composition, source, unit cell volume [Å³]
"MgTe (wurtzite, P63mc, Z = 2)", measured, 131.2
"Cu2GeSe3 (Imm2, Z = 2)", measured, 257.6